compound & symmetry & system & functional & remark & result & lab value \\
\hline
berlinite (AlPO$_4$) & P3$_1$21 & hole transport & HSE06 + spin-orbit coupling & The holes are so heavy that they may hop rather than move in bands, which the calculation assumes & S at carrier concentration 1e+18 cm⁻³ and T = 900 K 872 μV K⁻¹; S at carrier concentration 1e+19 cm⁻³ and T = 900 K 674 μV K⁻¹; S at carrier concentration 1e+20 cm⁻³ and T = 900 K 476 μV K⁻¹; S at carrier concentration 1e+21 cm⁻³ and T = 900 K 278 μV K⁻¹ & - \\
hexagonal YOF & P6$_3$/mmc & - & r²SCAN & - & average volume per atom 13.7 A^3/atom & YOF (R-3m): volume 13.10 Å³/atom (diffraction) \\
monoclinic SiAsS$_3$ & C2/m & - & r2SCAN + spin-orbit coupling & - & Seebeck coefficient α (undoped, direction of maximum σ, T = 900 K) 666 μV K⁻¹; undoped Seebeck coefficient along the second-best conducting direction at 900 K -524 μV K⁻¹ & - \\
monoclinic Nb$_3$CSe$_3$ & P2$_1$/m & - & HSE & - & computed band-gap energy 0.00 eV & - \\
tetragonal BaSiAs$_2$ & I$\bar{4}$2d & temperature: 600, bands: hse06, carriers: holes, doping: 19 & AMSET without the carriers' screening of phonons (r2SCAN's bands fitted to HSE06's, with spin-orbit coupling) & - & p-type carrier mobility at 600 K computed with AMSET 37 cm2/V·s; hole mobility μ$_h$ at 600 K along the second-highest-mobility axis (AMSET) 26 cm2/V·s; relative contribution of polar optical phonons to hole scattering in the pure crystal at 600 K 97 %; hole POP scattering rate at 600 K (undoped crystal) 114.8 per ps; hole mobility at p = 10¹⁹ cm⁻³ and 600 K (AMSET) 34 cm2/V·s; electrical conductivity σ computed with AMSET for 10¹⁹ cm⁻³ hole doping at 600 K 54 S/cm & - \\
monoclinic K$_2$Dy$_2$PaS$_6$ & C2/m & - & r2SCAN+rVV10 shifted to the HSE06 gap & - & refractive index in the long-wavelength limit 2.13; clamped-ion dielectric permittivity ε(∞) 4.52; n(589 nm) 2.43; long-wavelength birefringence 0.188; double refraction for 589 nm light 0.513; threshold energy for direct absorption of 1 per micrometer 1.98 eV & - \\
orthorhombic LaSCl & Pnma & - & r²SCAN & - & highest Γ-point phonon frequency of the simulation cell 266.3 cm^-1 & - \\
B11 TiCu & - & - & r²SCAN & - & bulk modulus B 145 GPa & - \\
orthorhombic CrAmO$_3$ & Pnma & - & r2SCAN+U & - & mean Bader basin volume V$_{Bader}$ of Cr 7.3 Å3; mean Bader basin volume V$_{Bader}$ of Am 16.6 Å3; mean Bader basin volume V$_{Bader}$ of O 11.1 Å3 & - \\
IrSbSe4 & C2/m & electrons & HSE06 + spin-orbit coupling & - & S at carrier concentration 1e+18 cm⁻³ and T = 600 K -725 μV K⁻¹; S at carrier concentration 1e+19 cm⁻³ and T = 600 K -527 μV K⁻¹; S at carrier concentration 1e+20 cm⁻³ and T = 600 K -332 μV K⁻¹; S at carrier concentration 1e+21 cm⁻³ and T = 600 K -148 μV K⁻¹ & - \\
orthorhombic YCuSnSeS$_2$ & Cmcm & - & r²SCAN & - & magnitude of C$_Q$(S) 4.03 MHz; highest NQR transition frequency for S 2.03 MHz & - \\
NaBa4Sb3O12 & Im-3m & (310) surface, ending in O (out of 3 O) over O, from the bulk band edges & r²SCAN & - & CBM depth below vacuum 2.99 eV & - \\